First-principles data

crystal  symmetry  case  measured  functional  remark  result
VCo$_5$  Cmmm  -  -  r2SCAN  -  ω$_p$ 4.61 eV; v$_F$,rms 3.48 ×10⁵ m/s; ρ$_{0λ}$ product 8.95 ×10⁻¹⁶ Ω m²; lowest Drude plasma frequency 4.20 eV; highest plasma frequency ω$_p$ in any direction 5.00 eV; resistivity–mean free path product along the best axis 7.76 ×10⁻¹⁶ Ω m²
La$_3$Mn$_4$Sn$_4$  Immm  u: 5.0, double counting: fixed, bands: pbesol, kelvin: 600  -  PBEsol+DMFT at 600 K with U = 5 eV and a fixed double counting  -  percentage of magnetic-ion-derived states at the poorer edge of the DMFT gap E$_g$, reported as 0 if E$_g$ is zero or set by a wide band 0.00 %
Hg$_2$Cd$_2$ZnTe$_5$  I$\bar{4}$m2  Cd–Zn antisite pair, charge: 0  -  r²SCAN+rVV10  -  site-exchange energy for two neighboring atoms -0.10 eV
SbAs  R3m  -  a = 4.066, c = 10.889 Å (single crystal, 295 K, single-crystal X-ray diffraction)  rev-vdW-DF2  -  length of lattice vector a 4.090 Å; lattice constant c 10.906 Å
antiperovskite Ba$_3$SnO  -  -  -  r²SCAN+rVV10  only rough, in a semimetal  ω$_p$,mid/ω$_p$,max (principal values) 1
α-Hg$_2$MoO$_4$  -  n-type carriers  -  r²SCAN+SOC  -  (S²σ/τ)_max at T = 300 K 15 ×10¹⁰ W/(m K² s); (S²σ/τ)_max at T = 600 K 39 ×10¹⁰ W/(m K² s); (S²σ/τ)_max at T = 900 K 61 ×10¹⁰ W/(m K² s)
Hf$_6$NiGa$_2$  P$\bar{6}$2m  -  -  r2SCAN  -  lowest optical phonon frequency at Γ (imaginary shown as negative) 91.78 cm⁻¹
Y$_3$GaO$_6$  Cmc2$_1$  n-type carriers  -  r²SCAN+SOC  -  S (900 K, doping 1e+18 cm⁻³) -546 uV/K; S (900 K, doping 1e+19 cm⁻³) -349 uV/K; S (900 K, doping 1e+20 cm⁻³) -165 uV/K
PtPdCo3  Imm2  -  -  PBEsol  -  net magnetization 1.19 μB/atom
La5Au2  C2/c  (20-1) surface  -  r2SCAN  -  vacuum work function 3.02 eV
MgCd$_4$S$_5$  I$\bar{4}$  H interstitial  -  HSE06  -  ε(+1/-1) − E$_v$ 2.21 eV; E$_c$ − ε(+1/-1) 0.37 eV
KCdSbCl$_6$  P312  -  -  r²SCAN+rVV10  -  formation enthalpy -1.46 eV per atom